Ni₂PdSn (space group P4/mmm, no. 123)
functional: r2SCAN
volume: 14 Å3/atom

defect chalcopyrite cadmium gallium sulfide
functional: HSE06
volume: 23 Å3/atom
experiment: volume 22.37 Å³/atom (diffraction)